Calculated properties

r²SCAN run on Ba2InTaO6 (space group Fm-3m, #225) finished: mean electron mass = 2.60 electron masses
r²SCAN+rVV10 run on Sc3HfSb4 (space group Cmmm) finished: volume = 24.8 Å³ per atom
r²SCAN+D3(BJ) run on ZrSn3Se8 (space group P2/m), sheet, 1 layer finished: surface ionization energy = 6.19 eV
r²SCAN run on La8CuSn2 (space group C2/m, #12) finished: elastic constant (C11) = 53.7 GPa, elastic constant (C12) = 29.4 GPa, elastic constant (C13) = 20.5 GPa, elastic constant (C22) = 61.9 GPa, elastic constant (C23) = 37.6 GPa, elastic constant (C33) = 51.1 GPa
r²SCAN run on Ti2S3 (space group P21/m, #11) finished: plasma frequency = 0.81 eV, rms Fermi velocity = 1.44 ×10⁵ m/s, resistivity times mean free path = 118 ×10⁻¹⁶ Ω m², lowest plasma frequency = 0.70 eV, highest plasma frequency = 0.93 eV, resistivity times mean free path along best axis = 95.0 ×10⁻¹⁶ Ω m²
r²SCAN+U run on CuMg30VO32 (space group Pmmm) finished: magnetisation = 0.039 T
r²SCAN run on Pd5Pt6Ag (space group Immm, #71) finished: volume = 15.2 Å³ per atom
r²SCAN+rVV10 run on RbYS2(10-11) with a RbF(100) overlayer finished: work of separation = 0.246 J/m², shortest distance across = 2.61 Å, interface dipole = 0.198 eV
r²SCAN run on Sc4C (space group P-3m1, #164) finished: permittivity at 633 nm (ε1) = 6.2, permittivity at 633 nm (ε2) = 14
HSE06 run on Au2AsP2 (space group C2/m) finished: calculated band gap = 0.09 eV
r²SCAN run on BiAlTeO6 (space group P-31c, #163), 300 K finished: frequency below which heat is carried (50%) = 65 cm-1, frequency below which heat is carried (90%) = 301 cm-1
r²SCAN run on AcSnH (space group Cmcm, #63) finished: field gradient Vzz (Ac) = 7.13 ×10²¹ V/m², field gradient's asymmetry (Ac) = 0.87, field gradient Vzz (Sn) = -16.7 ×10²¹ V/m², field gradient's asymmetry (Sn) = 0.44, field gradient Vzz (H) = -0.12 ×10²¹ V/m², field gradient's asymmetry (H) = 0.41
r²SCAN run on Li4Ir2GaSi (space group P-4m2, #115) finished: volume = 12.6 Å³ per atom
BLYP run on GdAs (space group Fm-3m) finished: volume = 27.0 Å³ per atom [measured: volume 25.08 Å³/atom (diffraction)]
r²SCAN+rVV10 run on Cu2In2Te3S (space group C2, #5) finished: electrons per atom (filled shells, Cu 3d) = 9.8, band centre from the valence band top (filled shells, Cu 3d) = -2.17 eV, electrons per atom (filled shells, In 5s) = 1.1, band centre from the valence band top (filled shells, In 5s) = -6.51 eV, electrons per atom (filled shells, In 5p) = 1.7, electrons per atom (filled shells, Te 5s) = 1.7
r²SCAN run on CmPd3 (space group Pm-3m, #221) finished: volume = 17.7 Å³ per atom